Calculated properties

formula	symmetry	system	functional	remark	volume [Å³/atom]	measured
In6Sc9NaK2Se18	Cmcm, #63	-	r2SCAN+rVV10	-	24.9	-
tetrabromogermane (GeBr4)	I-42m, #121	pressure: 4.5 GPa	MACE-MPA-0+D3(BJ) (machine-learned potential)	-	27.8	GeBr4 (P21/c) at ambient pressure: volume = 34.68 Å³/atom (93 K, diffraction)
RbAsS3	P21	-	r2SCAN+rVV10	-	27.4	-
Mo3S2Te4	P3m1	-	r2SCAN+rVV10	-	22.9	-
Mg3Zn3S2Te4	Cm	-	PET-MAD-S 1.6 (machine-learned potential)	-	27.4	-
Cu2Ga2Sn	P-3m1	-	DFT-HSE06	-	17.8	-
EuAgScS3	C2/m	-	DFT-r2SCAN	-	21.1	-
Sr2Ni5Si4	C2/m	-	DFT-r2SCAN	-	16.8	-
AlOBr	Pmmn	-	rVV10	-	16.9	-
NiNb8	I4/mmm, #139	-	DFT-r2SCAN	-	17.2	-
B20 cobalt monosilicide	-	-	TM	-	10.5	-
Nb2Zr5	I4/mmm, #139	-	DFT-r2SCAN	-	21.8	-
Co3Al2Si3O12	Ia-3d	-	revPBE+D3	D3 may have made this false	9.4	volume = 9.40 Å³/atom (diffraction)
Sn5S2Se2Te	R3m	-	DFT-r2SCAN	-	27.7	-
NpSi	P2_1/m, #11	+1.5% (100) biaxial strain	DFT-PBEsol	doubtful: this method may have relaxed the cell to another structure than the given one	18.9	unstrained NpSi (Pnma): volume = 21.18 Å³/atom (diffraction)
C18H10Cl2O2S2	P-1, #2	-3.6% strain applied along the [100] axis	PET-MAD-S 1.6+D3(BJ) (machine-learned potential)	-	10.9	unstrained C18H10Cl2O2S2 (P-1): volume = 11.20 Å³/atom (130 K, diffraction)